DFT results

α-Al2O3 (R-3c), Cr on Al's site
functional: r2SCAN with HSE06 band edges
remark: further charges may be stable
0–0 transition energy for electron capture starting from charge state +1: 6.12 eV
E_rel (e⁻ capture at q = +1): 1.08 eV
mean phonon energy E_ph for capture of an electron by the +1 charge state: 94 meV
lower bound on the Huang–Rhys factor S for electron capture in charge state +1: 11.5
classical NMP barrier (e⁻ capture, initial charge state +1): 5.89 eV
E_em (radiative e⁻ capture, initial charge +1): 5.04 eV

MnPaBr6 (No. 148)
functional: r2SCAN+U+rVV10
net magnetic moment μ: 0.8 Bohr magnetons per atom

Pnma Ca3AsN (100) on a Fm-3m KI (110) substrate
functional: r2SCAN+rVV10 with HSE06 band edges
valence band offset (Ca3AsN relative to KI): 3.83 eV
conduction band offset (Ca3AsN relative to KI): 0.75 eV

Na5CoO4 (No. 61)
functional: r2SCAN+U
V/N: 14 Å³/atom
experiment: volume = 14.00 Å³/atom (diffraction)

SrGa2GeN4 (No. 152)
functional: r2SCAN
enthalpy of formation: -0.6 eV atom⁻¹

Ba2V4Te3O18 (No. 15), at the r2SCAN geometry
functional: B3LYP
remark: it relaxed far from the starting structure
calculated direct band gap: 4.59 eV

Tl (No. 194)
functional: BEEF-vdW
a-axis length: 3.663 angstrom
lattice parameter c: 5.738 angstrom
experiment: a = 3.45, c = 5.514 Å (hexagonal)

hexagonal beta-CuCNS, under uniaxial strain of -4.5% in the [11-20] direction, other dimensions fixed
functional: HSE06
avg. NN distance r_NN: 1.471 angstrom
shortest center-to-vertex distance in the C coordination polyhedron: 1.160 angstrom
first-shell C bond distance (max.): 1.160 angstrom

PbSnTe2 (P4/mmm), holes
functional: r2SCAN with spin–orbit coupling
remark: The undoped crystal's own electrons and holes change the coefficient by 10 μV/K or more up to 10¹⁹ per cm³ at 300 K, up to 10¹⁹ at 600 K and up to 10²⁰ at 900 K, and the second set's often at heavier doping and lower temperature too. Those values hang on the gap, and on giving electrons and holes the same relaxation time. r2SCAN usually makes a gap too narrow. HSE06 gives these bands a gap of 0.04 eV
thermopower at 300 K for a doping level of 1e+20 cm⁻³: 53 μV K⁻¹
thermopower at 300 K for a doping level of 1e+21 cm⁻³: 41 μV K⁻¹

CaC2-type BaO2, -0.75% axial strain in the [110] direction
functional: SCAN0
calculated smallest valence-to-conduction band gap at the same k-point: 4.826 eV

PbCr5Se8 (C2/m)
functional: r2SCAN
density of states at the Fermi energy including spin-orbit interaction: 0.19 per eV per atom

Ga5As3S3 (No. 25), 600 K
functional: r2SCAN
lattice heat conductivity: 6.0 W m-1 K-1
lattice contribution to thermal conductivity in the isotopically pure limit: 6.0 W m-1 K-1
lattice thermal conductivity at a grain size of 100 nm: 3.5 W m-1 K-1
thermal diffusivity of the lattice: 3.4 mm²/s
C_V per unit volume: 1.77 MJ/(m³ K)
heat-capacity-weighted anharmonic linewidth-to-frequency ratio in percent: 2.2

CdZnSe2 (Cm), Li on Cd's site, site 2a at 0 0 0, in the growth that favours it most
functional: r2SCAN+rVV10 with HSE06 band edges
formation energy at the VBM for charge state +1: 1.38 eV
formation energy at the VBM for charge state 0: 1.00 eV
formation energy at the VBM for charge state -1: 1.06 eV

2H-WSe2 (No. 194)
functional: HSE06 with spin–orbit coupling
intrinsic S at T = 900 K (DOS scattering model): 175 μV K⁻¹

Y3Cu7Al2 (R-3m)
functional: r2SCAN
imaginary part of the dielectric constant due to interband transitions at 0.5 eV: 78
imaginary part of the dielectric constant due to interband transitions at 0.75 eV: 49
imaginary part of the dielectric constant due to interband transitions at 1 eV: 42
imaginary part of the dielectric constant due to interband transitions at 1.25 eV: 32
imaginary part of the dielectric constant due to interband transitions at 1.5 eV: 20
imaginary part of the dielectric constant due to interband transitions at 2 eV: 13

HfTi3O8 (P-1), O vacancy, site 2i at 0.42 0.63 0.65
functional: r2SCAN with HSE06 band edges
remark: further charges may be stable
(+/2+) CTL above the VBM: 3.16 eV
(+/2+) CTL below the CBM: 0.90 eV